| Compound | Space group | Case | Functional | Volume per atom [Å³ per atom] | experiment |
|---|---|---|---|---|---|
| orthorhombic Cr2B | - | - | DFT (PBEsol) | 9.1 | Cr2B (I4/mcm): volume = 9.67 Å³/atom (diffraction) |
| RuAl6 | R-3 | - | r2SCAN meta-GGA | 14.8 | - |
| Li2CuSb | F-43m | - | r2SCAN meta-GGA | 15.6 | - |
| AgCl | #186 | - | MACE-MPA-0 (machine-learned potential) | 28.1 | AgCl (Fm-3m): volume = 21.33 Å³/atom (diffraction) |
| RbNaSnSe2 | #62 | - | r2SCAN+rVV10 | 31.2 | - |
| OsRhAl2 | #123 | - | r2SCAN meta-GGA | 13.3 | - |
| Co3Ni2Be5 | P4/mmm | no spin | r2SCAN meta-GGA | 8.6 | - |
| HgIBr | P42mc | - | r2SCAN+D4 | 37.2 | - |
| CuIn2Se3I | #1 | - | r2SCAN+rVV10 | 28.3 | - |
| NaP3 | R-3m | - | DFT-LDA | 28.6 | - |
| HfFeSi | #62 | - | DFT (PBE) | 14.6 | - |
| layered LiCoO2 | R-3m | at 5 GPa | DFT (PBEsol) | 7.7 | LiCoO2 (R-3m) at ambient pressure: volume = 8.06 Å³/atom (diffraction) |